DFT results

SevenNet-l3i5+D3(BJ) (machine-learned potential) run on Br5ClCs2LaNa (I4mm, no. 107) finished: average volume per atom = 37 Å3/atom
r²SCAN+U+rVV10 run on MgNi4O8 (R-3m, no. 166) finished: enthalpy of formation = -1.2 eV/atom
r²SCAN+rVV10 run on C6H12N5NaO5 (P-1, no. 2) finished: electron band mass = 9.90 m_e
r²SCAN+rVV10 run on FeSe5V2 (Cmcm, no. 63) finished: enthalpy of formation = -0.7 eV/atom
r²SCAN+rVV10 run on amorphous Si0.56Mg0.32Y0.12O1.62 (remark: a learned potential made the glass) finished: density ρ = 2.962 g/cc, E = 85.0 GPa, average number of nearest neighbors per cation = 4.51, average distance between bonded atoms = 1.870 angstrom, formation energy E_f = -3.08 eV/atom
r²SCAN with HSE06 band edges run on K2Cd(SeO3)2 (R-3m), N on O's site finished: (+/0) CTL above the VBM = 1.07 eV, (+/0) CTL below the CBM = 4.40 eV, (0/-) CTL above the VBM = 2.26 eV, (0/-) CTL below the CBM = 3.21 eV
r²SCAN+rVV10 run on I7Pu3Se (P3m1, no. 156) finished: calculated direct band gap = 0.87 eV, calculated band-gap energy (incl. SOC) = 0.71 eV
r²SCAN run on GaRh2Y2 (Immm, no. 71) finished: 4d-projected local density of states at the Fermi level per eV per yttrium atom = 0.49, 4d-projected local density of states at the Fermi level per eV per rhodium atom = 0.33, 4s-projected local density of states at the Fermi level per eV per gallium atom = 0.037, 4p-projected local density of states at the Fermi level per eV per gallium atom = 0.54
r²SCAN+rVV10 run on P42/mnm NiF2(100) on Fm-3m CdO(100) finished: work per unit area to separate the interface into two free surfaces = 0.529 J m⁻², minimum interfacial distance = 2.08 angstrom, interface dipole barrier = 1.77 eV
r²SCAN run on RuTi2W (P4/mmm, no. 123) finished: interband ε2 at 3 eV = 20, interband ε2 at 5 eV = 15
r²SCAN run on CaAg4Zn (Pmma) finished: real part of the relative permittivity at 633 nm = -18, absorptive part ε2 of the complex permittivity for 633 nm light = 9.2
r²SCAN+rVV10 run on olivine-type BeAl2O4(010) with a cubic TiW(100) [bcc (100)] overlayer (remark: this method failed a lab check: work of separation) finished: work per unit area to separate the interface into two free surfaces = 2.08 J m⁻²
r²SCAN run on B6Ni3Y2 (Cmmm, no. 65) finished: rigidity modulus = 147 GPa, E = 353 GPa, ν = 0.20, density ρ = 6.03 g/cc, bulk modulus of elasticity = 195 GPa, A^U = 0.06
Eliashberg theory (on r²SCAN's linear response, with PBEsol's spin-orbit correction) run on Au2BaSr2 (P2_1/m, no. 11) finished: Sommerfeld coefficient γ (r2SCAN, SOC-corrected where applicable) = 9.30 mJ/(mol K²), anisotropic Eliashberg Tc (r2SCAN, with any spin-orbit correction) = 0.0 K, electron-phonon mass enhancement parameter λ = 0.28, Tc (isotropic Migdal–Eliashberg) = 0.0 K, λ⟨ω²⟩ (r2SCAN, with any SOC correction) = 19 meV², logarithmic moment ω_log of the Eliashberg spectral function at the r2SCAN level, after any spin-orbit correction = 6.8 meV
SevenNet-0 (machine-learned potential) run on V5Fe (Cmmm) finished: lowest optical phonon frequency at Γ (imaginary shown as negative) = 82.76 cm^-1
r²SCAN+rVV10 run on NbP2S8 (Cmce, no. 64) finished: C11 = 80.5 GPa, C12 = 23.0 GPa, C13 = 4.4 GPa, C22 = 27.0 GPa, C23 = 6.0 GPa, C33 = 11.2 GPa
r²SCAN run on Ni3RuAl4 (P4/mmm) finished: bulk modulus B = 185 GPa
SCAN run on Hf5Mg (P-62m, no. 189) finished: near-Fermi-level density of states (DOS, window half-width ≈ 0.2 eV) = 0.834 states/eV per atom
HSE06 + SOC run on α-cristobalite gallium phosphate, holes (remark: The holes are so heavy that they may hop rather than move in bands, which the calculation assumes) finished: Seebeck coefficient (1e+18 cm⁻³ doping, 900 K) = 870 uV/K, Seebeck coefficient (1e+19 cm⁻³ doping, 900 K) = 672 uV/K, Seebeck coefficient (1e+20 cm⁻³ doping, 900 K) = 474 uV/K, Seebeck coefficient (1e+21 cm⁻³ doping, 900 K) = 275 uV/K
PET-OMat-S+D3(BJ) (machine-learned potential) run on BrCl3I8 (P1, no. 1) finished: enthalpy of formation = -0.5 eV/atom
r²SCAN+U+rVV10 run on CoI4Li2 (I-42m, no. 121) finished: nearest-neighbour Co–I distance = 2.62 angstrom, nearest-neighbour Li–I distance = 2.74 angstrom
r²SCAN run on AlGeNi6 (P4/mmm, no. 123) finished: unscreened free-carrier plasma energy ħω_p = 2.81 eV, smallest principal value of unscreened ħω_p = 2.72 eV, first (lowest) plasmon energy = 19.08 eV, −Re(ε)/Im(ε) at a wavelength of 633 nm = 0.48, fraction of incident sunlight absorbed by an opaque specimen = 33 %, luminous transmittance T_lum for a 10 nm thin film = 18 %
r²SCAN with HSE06 band edges run on NbB2/Cd2SeTe(001) Schottky junction (remark: this method failed a lab check: a barrier's change between two contacts on one III–V crystal; this method failed a lab check: a barrier's change between two nitrides or other such compounds on Si or Ge) finished: Schottky barrier to the conduction band = -0.22 eV, Schottky barrier to the valence band = 1.31 eV
r²SCAN run on Ba3In4Pd2 (C2/m, no. 12) finished: nearest-neighbour Pd–In distance = 2.78 angstrom, nearest-neighbour Ba–Pd distance = 3.43 angstrom, nearest-neighbour Ba–In distance = 3.48 angstrom
r²SCAN+U run on MnO7Sc3 (P2_1, no. 4) finished: enthalpy of formation = -3.1 eV/atom
r²SCAN with HSE06 band edges run on AgSnO(PO4) (C2/c), Ag vacancy (remark: further charges may be stable) finished: (0/-) CTL above the VBM = 1.28 eV, (0/-) CTL below the CBM = 1.91 eV
r²SCAN+rVV10 run on C6H3N3O9 (P2_1, no. 4) finished: average volume per atom = 10 Å3/atom [experimental value: volume = 10.94 Å³/atom (293 K, diffraction)]
r²SCAN run on InIr3Sc4 (P4/mmm, no. 123) finished: magnitude of the In quadrupole coupling constant = 34.4 MHz, highest NQR transition frequency for In = 5.74 MHz
r²SCAN run on ScTi3Ni3Pt9 (P4/mmm) finished: rigidity modulus = 110 GPa, E = 286 GPa
r²SCAN run on CaRhGa6 (P4/mmm) finished: rhodium 4d occupation number per atom = 8.4, occupied Rh 4d band center relative to the Fermi level = -2.73 eV, gallium 4s occupation number per atom = 1.1, occupied Ga 4s band center relative to the Fermi level = -6.74 eV, gallium 4p occupation number per atom = 2.2, occupied Ga 4p band center relative to the Fermi level = -3.56 eV
r²SCAN + SOC run on CrMnRuSi (F-43m) finished: μ_orb of Cr (spins ∥ a) = 0.006 μB, μ_orb of Mn (spins ∥ a) = 0.013 μB, μ_orb of Ru (spins ∥ a) = -0.036 μB, μ_orb of Si (spins ∥ a) = 0.003 μB
r²SCAN+rVV10 run on Ba2OTe (P4/nmm) finished: Bader partial charge averaged over Ba sites = 1.44 e, Bader partial charge averaged over O sites = -1.46 e, Bader partial charge averaged over Te sites = -1.42 e